Computed values

[r2SCAN+rVV10] monoclinic CsScGeS3 [P21/m], temperature: 300 K: lattice thermal conductivity along the a axis within a single 100 nm grain = 0.71 W/m·K, lattice contribution to the thermal conductivity along b within one grain of size 100 nm = 2.6 W/m·K, c-axis lattice thermal conductivity of a single 100 nm grain = 0.77 W/m·K
[r2SCAN] tetragonal Ru5Al4Si [P4/mmm]: shear modulus = 123 GPa, Young's modulus = 314 GPa, ν = 0.28, mass per unit volume = 8.17 g/cm3, bulk modulus (K) = 233 GPa, A^U = 0.03
[HSE06] rhombohedral Al6C3N2 [R-3m], under 3 GPa: calculated band gap = 0.28 eV
[r2SCANh] monoclinic Y2InGaAl3Sb7 [Cm] (remark: doubtful): calculated band gap = 0.38 eV
[a dielectric-dependent hybrid+SOC] β-Al0.25Ga1.75O3/β-Ga2O3 on β-In0.25Ga1.75O3(001): conduction band step from β-Al0.25Ga1.75O3 to β-Ga2O3 = -0.169 eV, calculated band gap E_g of β-Al0.25Ga1.75O3 = 4.956 eV, calculated band gap E_g of β-Ga2O3 = 4.800 eV
[r2SCAN+SOC] NbO-type WN: cell volume per atom = 11.5 Å^3/atom [measured: WN (P-6m2): volume 10.23 Å³/atom (diffraction)]
[r2SCAN] trigonal NaAgCdS2 [P3m1]: electron effective mass = 0.18 m₀
[r2SCAN+rVV10] cubic LaTe(100)/cubic Rb3AuO(110) stack (remark: this method failed a lab check: work of separation): work of interfacial separation = 0.91 J m-2
[r2SCAN+rVV10] melt-quenched amorphous Nb18.5Ti11.8O69.7 (remark: a learned potential made the glass; this method failed its lab check; its conductivities tend to be low): thermal conductivity (Allen-Feldman, 300 K) = 0.905 W/m·K, thermal diffusivity (300 K) = 0.390 mm²/s
[r2SCAN+U] Ni31MnO32 [P2/m]: cell volume per atom = 9.2 Å^3/atom
[r2SCAN] monoclinic Sr3AgZn [P21/m]: second-order elastic constant C11 = 32.4 GPa, second-order elastic constant C12 = 20.2 GPa, second-order elastic constant C13 = 15.5 GPa, second-order elastic constant C22 = 36.8 GPa, second-order elastic constant C23 = 19.3 GPa, second-order elastic constant C33 = 27.9 GPa
[r2SCAN] hexagonal LaPt3Ga2 [P6/mmm]: position of the reflectivity dip = 400 nm, R_min at the reflectivity dip = 32 %
[r2SCAN] tetragonal TiRu2Zn2 [I4/mmm], (001)-oriented surface: surface energy γ = 1.05 J m-2
[r2SCAN] hexagonal Sc3AuAl3Sn2 [P-62m]: unscreened free-carrier plasma energy ħω_p = 3.57 eV, minimum Drude plasma frequency over polarization directions = 2.69 eV, lowest plasmon frequency = 14.63 eV, solar-weighted absorptance of an optically thick sample = 46 %, visible light transmittance of a 10 nm film = 25 %, hyperbolic bandwidth = 0.00 eV
[PBEsol] Ga2CS [I-42d]: frequency of the lowest Γ-point optical mode (negative values denote imaginary frequencies) = 112.0 cm^-1, average electronic part of the relative permittivity = 7.959, n_avg (long-wavelength limit, mean over directions) = 2.821
[r2SCAN+U] monoclinic Zn3Ni4Sb2O12 [C2/c]: first-neighbor distance r(Zn–O) = 1.90 Å, first-neighbor distance r(Sb–O) = 1.96 Å, first-neighbor distance r(Ni–O) = 1.99 Å